Within r2SCAN, GaZn2LaGe (P4/nmm, #129) is found to have a calculated bandgap energy of 0.0 eV.
Within HSE06, SiCl3F (Pnma) is found to have a calculated bandgap energy of 7.3 eV.
In2ONF (Ibca, #73) was studied in HSE06, where its calculated bandgap energy equals 1.6 eV.
PtCoCd2N (P4/mmm, #123) was studied in HSE06, where its calculated bandgap energy equals 0.0 eV.
Ru2SrO6 (P-31m, #162) (under +0.75% shear between [1-100] and [0001]) was studied in PBEsol, where its calculated bandgap energy equals 0.0 eV. In experiments on unstrained Ru2SrO6 (P-31m), the band gap is 0.4 eV (single crystal, 10 K, Ru L3 RIXS).
Within r2SCAN, Li4Sr3SnPbN6 (Cm) is found to have a calculated bandgap energy of 1.4 eV.
Mo2WNbC2 (P2_1, #4) was studied in r2SCAN, where its calculated bandgap energy equals 0.0 eV.
A random alloy of Sn0.37Hf0.63Se2 (P-3m1) was studied in HSE06, where its calculated bandgap energy equals 0.9 eV.